Within HSE06, Y2BiO2 (space group I4/mmm) (+1.5% uniaxial strain along [100]) is found to have an atomic volume of 20.2 A^3/atom. Within HSE06, AgGaTe2 (space group R-3m) is found to have an atomic volume of 24.7 A^3/atom. Experimentally, AgGaTe2 (I-42d) has a volume of 29.51 Å³/atom (diffraction).